DFT results

Calculations on B19 TiPt [Pmma] (biaxial ε∥ = -2%, (001) plane) with EAM (force field) yield a frequency of the lowest Γ-point optical mode (negative values denote imaginary frequencies) of 57.74 cm⁻¹. With r²SCAN, we obtain for the potassium lithium thorium oxide K2Li2ThO4 [C2/m] a frequency of the lowest Γ-point optical mode (negative values denote imaginary frequencies) of 86.19 cm⁻¹, a mean electronic dielectric constant ε∞ of 3.018 and a long-wavelength refractive index n∞ averaged over polarisation directions of 1.737. With PET-OMat-S (machine-learned potential), we obtain for Ti2Sn [I4/mmm] a frequency of the lowest Γ-point optical mode (negative values denote imaginary frequencies) of 180.9 cm⁻¹. Calculations on MgTi2C [R3m] with PBEsol yield a frequency of the lowest Γ-point optical mode (negative values denote imaginary frequencies) of 114.3 cm⁻¹. Calculations on the barium iridium zinc nitride Ba2IrZnN [P4/mmm] with AM05 yield a frequency of the lowest Γ-point optical mode (negative values denote imaginary frequencies) of 24.97 cm⁻¹. Calculations on the Nb-Cu-Ag compound NbCuAg [P6_3/mmc] with r²SCAN yield a frequency of the lowest Γ-point optical mode (negative values denote imaginary frequencies) of 83.87 cm⁻¹. With PBEsol, we obtain for hcp Ag (strained +2.25% in shear between [0001] and [11-20]) a frequency of the lowest Γ-point optical mode (negative values denote imaginary frequencies) of 67.82 cm⁻¹. With r²SCAN, we obtain for the rubidium copper iodide Rb3CuI2 [Immm] (using the Rb3AuI2 cell parameters) a frequency of the lowest Γ-point optical mode (negative values denote imaginary frequencies) of 35.59 cm⁻¹. Calculations on TaMo5 [P2/m] with EAM (force field) yield a frequency of the lowest Γ-point optical mode (negative values denote imaginary frequencies) of 143.0 cm⁻¹. With HSE06, we obtain for chalcopyrite CuBSe2 a frequency of the lowest Γ-point optical mode (negative values denote imaginary frequencies) of 74.60 cm⁻¹. With LDA, we obtain for Ag2HgGeSSe3 [Cm] a frequency of the lowest Γ-point optical mode (negative values denote imaginary frequencies) of 21.19 cm⁻¹. With PBEsol, we obtain for the strontium lanthanum cobalt nitride SrLaCo2N2 [P-4m2] (using the SrLaRh2N2 cell parameters) a frequency of the lowest Γ-point optical mode (negative values denote imaginary frequencies) of 83.97 cm⁻¹. With HSE06, we obtain for the rubidium silver oxide RbAgO2 [Pmmm] a frequency of the lowest Γ-point optical mode (negative values denote imaginary frequencies) of 61.83 cm⁻¹. Experiment gives CuBiS2 (Pnma) at ambient pressure a thermal conductivity of 0.5 W/(m K) (300 K). With r²SCAN, we obtain for emplectite CuBiS2 (at a pressure of 4.5 GPa) a frequency of the lowest Γ-point optical mode (negative values denote imaginary frequencies) of 23.91 cm⁻¹, a mean phonon thermal conductivity κph at a temperature of 300 K of 3.574 W/m·K and a κl,avg (300 K, no isotope scattering) of 3.583 W/m·K. With MACE-MPA-0+D3(BJ) (machine-learned potential), we obtain for the lithium rhenium oxide LiReO4 [I4_1cd] a frequency of the lowest Γ-point optical mode (negative values denote imaginary frequencies) of 27.75 cm⁻¹. Calculations on Ge3S2Se3Te [P3m1] (using the Hf3S2Se3Te cell parameters) with r2SCAN+rVV10 yield a frequency of the lowest Γ-point optical mode (negative values denote imaginary frequencies) of 13.77 cm⁻¹. With HSE06+D3(BJ), we obtain for InSbS3 [C2/m] (+0.5% biaxial strain in the (100) plane) a frequency of the lowest Γ-point optical mode (negative values denote imaginary frequencies) of -32.34 cm⁻¹. Calculations on SrZn2YTe4 [P2/m] with MACE-MPA-0 (machine-learned potential) yield a frequency of the lowest Γ-point optical mode (negative values denote imaginary frequencies) of -57.38 cm⁻¹. Calculations on Ag2HgSiS3Te [Cm] with r²SCAN yield a frequency of the lowest Γ-point optical mode (negative values denote imaginary frequencies) of 17.51 cm⁻¹. With PBEsol, we obtain for Al2PSb [Pmc2_1] (ε_[001] = -1.2%, uniaxial) a frequency of the lowest Γ-point optical mode (negative values denote imaginary frequencies) of 48.91 cm⁻¹. When unstrained HfO2 (monoclinic, P21/c) is measured, the thermal conductivity is 1.14 W/(m K). Calculations on monoclinic HfO2 [P21/c] (+3% uniaxial strain along [001]) with r²SCAN yield a frequency of the lowest Γ-point optical mode (negative values denote imaginary frequencies) of 106.4 cm⁻¹, a mean phonon thermal conductivity κph at a temperature of 300 K of 10.22 W/m·K and a κl,avg (300 K, no isotope scattering) of 10.26 W/m·K. Calculations on GaSeS [Pmna] with r²SCAN yield a frequency of the lowest Γ-point optical mode (negative values denote imaginary frequencies) of 47.52 cm⁻¹, a mean electronic dielectric constant ε∞ of 6.732 and a long-wavelength refractive index n∞ averaged over polarisation directions of 2.595. With PBEsol, we obtain for the cerium tin oxide CeSnO4 [P4/mmm] (-4.5% biaxial strain in (001), no Poisson relaxation) a frequency of the lowest Γ-point optical mode (negative values denote imaginary frequencies) of -262.3 cm⁻¹. With SevenNet-0 (machine-learned potential), we obtain for In5NP4 [R3m] (ε_[0001] = -3%, uniaxial) a frequency of the lowest Γ-point optical mode (negative values denote imaginary frequencies) of 37.31 cm⁻¹.